Calculated properties

r2SCAN gives Y4Ti3SnO14 in R-3m a V/N of 12.0 Å3/atom.
r2SCAN predicts that La2AlGe3 in Pmm2 has a V/N of 23.9 Å3/atom.
SevenNet-l3i5 (machine-learned potential) gives MgAu5P in P4/mmm a V/N of 18.3 Å3/atom.
r2SCAN predicts that Hf3ZrRu2 in P4/mmm has a V/N of 18.7 Å3/atom.
r2SCAN predicts that MgZn3O4 in R-3m has a V/N of 9.6 Å3/atom.
r2SCAN gives Be2ZnSSe2 in Cmc21 a V/N of 17.9 Å3/atom.
Measurements on NaPO3 (Pnma) find a volume of 13.46 Å³/atom (diffraction). r2SCAN predicts that sodium metaphosphate-I has a V/N of 13.3 Å3/atom.
PBEsol gives rhombohedral BiAlO3 in R3c a V/N of 11.0 Å3/atom.
r2SCAN gives Sc4AuGa3 in Pmm2 a V/N of 19.8 Å3/atom.
HSE06 gives BaMg3O4 in Pm-3m a V/N of 13.5 Å3/atom.
r2SCAN gives NaBi2NbO6 in P21/c a V/N of 13.8 Å3/atom.
Stillinger-Weber (force field) predicts that Cd4Hg3S6Se in R3m (pressure: 1 GPa) has a V/N of 25.0 Å3/atom.
SevenNet-0 (machine-learned potential) predicts that Mo4Au3O12 in Im-3 has a V/N of 12.5 Å3/atom.
r2SCAN+rVV10 predicts that Ge2AsTe4 in C2/m has a V/N of 28.0 Å3/atom.
r2SCAN+rVV10 gives GaAl5N5Sb in P3m1 a V/N of 13.1 Å3/atom.
rigid-ion Morse (force field) gives SnSiGeO6 in P1 ((010) plane strained biaxially by +2.4%) a V/N of 16.8 Å3/atom.